Computed values

According to HSE06, Tm(OH)2Cl [P21/m, monoclinic] (remark: 4f levels left out) has a computed direct gap Eg^dir of 6.27 eV.

According to phonons at Γ and the response to a field (r2SCAN), monticellite (CaMgSiO4) [Pnma] has a zero-frequency dielectric constant ε(0) given to AMSET of 7.2 and an effective polar-optical-phonon (POP) energy of 69 meV.

At the HSE06 level, Na3AgS2 [Ibam, orthorhombic] shows a computed band gap of 3.25 eV.

According to r2SCAN+D3(BJ), C18H12N2S2 [P-1, triclinic] has a computed band gap of 0.55 eV.

According to r2SCAN+rVV10, TlF5 [Cm, monoclinic] has a nearest-neighbour spacing d(F–F) of 1.41 Å and a dNN(Tl–F) of 2.18 Å.

According to r²SCAN, ordered Ga0.5Al0.5P [P-4m2, tetragonal] has a bulk/shear modulus ratio of 1.64, a longitudinal wave velocity of 7.08 km/s, a transverse speed of sound of 4.11 km/s, a vm of 4.56 km/s, a Debye temperature of 496 K and a minimum lattice thermal conductivity κ_min of 1.1 W m-1 K-1.

According to r2SCAN+rVV10 with HSE06 band edges, Zn on the Ba site in Ba2ZnSb2 [Ibam, orthorhombic] (in the growth that favours it most) has a formation energy with the Fermi level at midgap of 1.76 eV.

At the PET-MAD-S 1.6 (machine-learned potential) level, KSnAs [P3m1] shows a wavenumber of the lowest-lying optical phonon at the Brillouin zone centre (negative if imaginary) of 89.36 cm^-1, a lattice thermal conductivity at room temperature, averaged over x, y and z of 2.913 W m-1 K-1, a lattice contribution to the thermal conductivity normal to the c axis at room temperature of 3.391 W m-1 K-1, a phonon thermal conductivity along the c-axis at room temperature of 1.956 W m-1 K-1 and a κl,avg (300 K, no isotope scattering) of 2.946 W m-1 K-1.

At the r²SCAN level, Mn3Be [Pm-3n] shows a ΔEf of 0.07 eV/atom.

According to r²SCAN, matlockite-type SrBrF [P4/nmm] has a G of 23.0 GPa, a Young modulus of 58.3 GPa, a Poisson ratio of 0.27, a density of 4.70 g/cm³, a bulk modulus of elasticity of 40.1 GPa and an elastic anisotropy (universal index) of 1.3. Experiment gives SrBrF (P4/nmm) a bulk modulus of 51 GPa.

According to r2SCAN+rVV10 with HSE06 band edges, a SiO2(110) [I-42d]/Sr2TiO4(110) stack has a valence band offset ΔEv (positive if lower in Sr2TiO4) of -2.18 eV and a conduction band offset ΔEc (positive if lower in Sr2TiO4) of 2.11 eV.

According to r²SCAN, Cs2GeCl5Br [I4mm, tetragonal] has a cell volume per atom of 31.6 Å^3/atom.

According to PBEsol+DMFT, kagome FeGe (+3% uniaxial strain along [0001]) has a computed band gap of 0.00 eV. Measurements on unstrained FeGe (hexagonal kagome (CoSn type), P6/mmm) find a band gap of 0 eV (metallic, no gap).

At the r²SCAN level, Y2MgAg5 [I4/mmm, tetragonal] shows a CIELAB lightness of 79, a color coordinate a* of 3, a CIELAB b* of 1 and a chroma C* of 3.

According to HSE06, the La-Y pair (La_Zr–Y_Zr) in ordered Hf0.5Zr0.5O2 [Pc, monoclinic] (an ordered alloy) (remark: shallow levels aren't counted) has a lower limit of the stable charge-state range of -2 e.

According to r²SCAN, Rh2IrGa4 [Cmmm, orthorhombic] has a computed band gap in the presence of spin-orbit coupling of 0.00 eV.

At the rev-vdW-DF2 level, CsCl-type LaAg [Pm-3m, cubic] shows a shear modulus (isotropic average) of 15.5 GPa, an orientation-averaged Young's modulus of 42.4 GPa, a polycrystalline Poisson's ratio ν of 0.373, an elastic stiffness constant C11 of 67.1 GPa, an elastic stiffness constant C12 of 50.3 GPa and an elastic stiffness constant C13 of 50.3 GPa. As measured, it has a C11 of 60.3 GPa (270 K, elastic constant measurement) and a C12 of 43.2 GPa (270 K, elastic constant measurement).

At the r2SCAN+rVV10 level, the NiAl(110)/monolayer GeS contact (remark: the sheet didn't stay whole) shows a work of adhesion W_adh for rigid separation of 1.141 J m-2, an interfacial spacing of 2.437 Å, a WF of the contact of 4.890 eV and a vacuum level with the sheet relative to that without it of -0.281 eV.

At the r2SCAN+U+rVV10 level, RbLiFe2I8 [P-3] shows a ΔE_hull of 55 meV atom⁻¹, a density of 4.41 g/cm³ and an E_form (SOC) of -0.679 eV/atom.

According to r²SCAN, CsTmP4O12·6H2O [C2/c, monoclinic] has an effective electron mass at 19° to the ab-plane normal of 0.53 m_0, a me* at 19° from a of 0.54 m_0 and a b-axis electron effective mass of 0.55 m_0.

At the r2SCAN+U level, Sr2CoSbO6 [I4/mmm] shows a hole effective mass in the ab plane of 0.73 m_0.

According to r²SCAN, a neutral vacant Sr site in SrSi6N8 [Imm2, orthorhombic] (Sr-rich) has a formation energy of 8.17 eV.

At the r²SCAN level, NiZnGe [F-43m] shows a mean Ni Bader volume of 13.3 Å^3, a mean Zn Bader volume of 12.9 Å^3 and a mean Ge Bader volume of 17.5 Å^3.

At the LDA level, HgO [Pm-3n, cubic] shows a cell volume per atom of 20.8 Å^3/atom. In the lab, HgO (Imm2) shows a volume of 16.13 Å³/atom (diffraction).